Simulation summary

1. La2SiO4Se (space group Pbcm): DFT-r2SCAN effective mass of holes in the b direction 0.37 m₀, hole eff. mass (a direction) 9.8 m₀
2. rhodochrosite (MnCO3) (space group R-3c), +2% uniaxial strain along [0001]: DFT-PBEsol atomic volume 10 Å³/atom [lab value: unstrained MnCO3 (R-3c): volume 10.29 Å³/atom (295 K, diffraction)]
3. alpha-PbSnF4: DFT-HSE06 theoretical minimum direct band gap 4.38 eV, theoretical fundamental gap including spin–orbit effects 4.13 eV, theoretical smallest direct gap including spin–orbit coupling (SOC) 4.24 eV [lab value: PbSnF4 (fluorite, Fm-3m): band gap 3.5 eV (quenched to room temperature)]
4. ZrTiTaNb (space group F-43m): DFT-r2SCAN magnetization M 0.4 μB per atom
5. (100) Pd7Cu5 surface (space group C2/m), d_slab = 7.2 Å: HSE12s (remark: doubtful: it includes the strain energy of another functional's geometry) surface energy σ 1.4 J m⁻²
6. K2NaLiSSe (space group Pmm2), +1% biaxial strain in the (100) plane, other dimensions held: DFT-PBEsol lowest zone-center optical phonon frequency (negative if imaginary) 75.01 cm⁻¹, ε∞ (isotropic average) 3.827, n∞ (orientational average) 1.956
7. AgSnGaF6 (space group P312), -1% biaxial strain in the (11-20) plane: DFT-PBEsol lowest zone-center optical phonon frequency (negative if imaginary) -34.34 cm⁻¹, ε∞ (isotropic average) 3.166, n∞ (orientational average) 1.779
8. (012) Y4PdPt3 surface (space group Pm), terminated by 2 Pt over 2 Y: DFT-r2SCAN vacuum work function 3.4 eV
9. HfPdGa5 (space group P4/mmm): DFT-r2SCAN enthalpy of formation -0.4 eV per atom
10. Pd2Zn (space group Pnma): DFT-r2SCAN single-axis rms displacement u_rms (Pd, 0 K) 0.037 Å, single-axis rms displacement u_rms (Zn, 0 K) 0.043 Å
11. Mn2ZrS4 (space group P4122): DFT-r2SCAN theoretical band gap Eg 0.4 eV
12. orthorhombic SnWO4: DFT-r2SCAN position of the strongest Raman peak 766 cm⁻¹, area % of the strongest Raman peak 52, scattering efficiency of the most intense Raman band 9900 ×10⁻⁹ per cm per sr, total Raman scattering efficiency S 19000 ×10⁻⁹ per cm per sr, isotropic average of the electronic dielectric tensor 6.39
13. CaScSe2 (space group P4/mmm): MACE-MPA-0 (machine-learned potential) lowest zone-center optical phonon frequency (negative if imaginary) 84.62 cm⁻¹
14. Mg2Cr3O8 (space group P63mc): r²SCAN+U on-site magnetic moment m_Cr 1.78 Bohr magnetons
15. Cr2Mn3C2 (space group C2/c): DFT-r2SCAN G 92.4 GPa, Young's modulus of elasticity 229 GPa, Poisson's ratio 0.24, ρ_calc 6.80 g cm⁻³, bulk modulus of elasticity 145 GPa, AU 1.5
16. Ba3Mn2IrO9 (space group R-3m): r²SCAN+U Mn–O nearest-neighbor distance 1.92 Å, Ir–O nearest-neighbor distance 2.00 Å, Ba–O nearest-neighbor distance 2.84 Å
17. KCa2ReN4 (space group Pmn21): DFT-r2SCAN average atomic basin volume of potassium from Bader analysis 19.7 Å³, average atomic basin volume of calcium from Bader analysis 13.9 Å³, average atomic basin volume of rhenium from Bader analysis 13.5 Å³, average atomic basin volume of nitrogen from Bader analysis 19.8 Å³
18. PdNi3N (space group Cm), neutral vacant nitrogen site (Va_N) (4-fold site), relative to the pure elements, supercell of 30 atoms: DFT-HSE06 (remark: doubtful: it includes the strain energy of another functional's geometry) ΔEf 1.2 eV
19. SrIrP (space group P213): DFT-r2SCAN superconducting transition temperature for μ* = 0.10 0.00 K, superconducting transition temperature for μ* = 0.16 0.00 K
20. La2YAs2 (space group P4/mbm): r²SCAN+rVV10 compression modulus 70 GPa
21. MnGeS4 (space group C2/m): r²SCAN+rVV10 density of states within about 0.2 eV of the Fermi energy 0.117 states/eV per atom, electron spin polarization in an energy window around EF 11.21 %, maximum atom-resolved spin moment 3.062 Bohr magnetons
22. SrGeF (space group R-3m): DFT-r2SCAN Sr c-axis RMS displacement at 298 K 0.097 Å, Sr RMS displacement ⊥ c at 298 K 0.092 Å, Ge c-axis RMS displacement at 298 K 0.089 Å, Ge RMS displacement ⊥ c at 298 K 0.086 Å, F c-axis RMS displacement at 298 K 0.102 Å, F RMS displacement ⊥ c at 298 K 0.110 Å
23. W5N6 (space group P63/mcm): DFT-r2SCAN atomic volume 11 Å³/atom
24. alpha-quartz SiO2, phosphorus–fluorine defect pair (P_Si–F_i): PBE0 (remark: P_Si–F_i(0) is lower with its parts further apart; F_i can rearrange into a lower defect) E_bind (P_Si^+ + F_i^- ⇌ (P_Si-F_i)^0, positive means attraction) 1.12 eV
25. R-3m SrCN2(01-12) on P-3m1 SnSe2(0001): r²SCAN+rVV10 with HSE06 band edges Ev(SrCN2) - Ev(SnSe2) 0.59 eV, Ec(SrCN2) - Ec(SnSe2) 3.73 eV
26. Tl3BiPu2Se6 (space group C2/m): r²SCAN+rVV10 atomic volume 30 Å³/atom
27. C10H16O10Zn (space group P-1): r²SCAN+rVV10 3d orbital population per Zn atom (occupied states) 10, Zn 3d-band center vs. VBM (occupied states) -4.76 eV, 1s orbital population per H atom (occupied states) 0.5, H 1s-band center vs. VBM (occupied states) -6.97 eV, 2p orbital population per C atom (occupied states) 2.5, C 2p-band center vs. VBM (occupied states) -5.70 eV
28. K2Li13CuSi4O16 (space group C2/m): DFT-r2SCAN compression modulus 74 GPa
29. Sr2Rh3Sb (space group P63/mmc): DFT-r2SCAN density of states at the Fermi energy 0.58 per eV per atom
30. Hf2Co (space group P-3m1), using the Hf2Ru cell parameters: optB88-vdW theoretical band gap Eg 0.0 eV [lab value: unstrained Hf2Co (E9_3, Fd-3m): band gap 0 eV (a metal, no gap)]
31. ZrGeTe3Se (space group Cmc21): r²SCAN+rVV10 and r²SCAN C44 20.9 GPa, C55 21.8 GPa, C66 12.7 GPa
32. BaFe2Se3 (space group Pm): DFT-HSE06 theoretical minimum direct band gap 1.98 eV [lab value: BaFe2Se3 (Pnma): band gap 0.25 eV (single crystal, 300 K, optical conductivity onset from reflectivity)]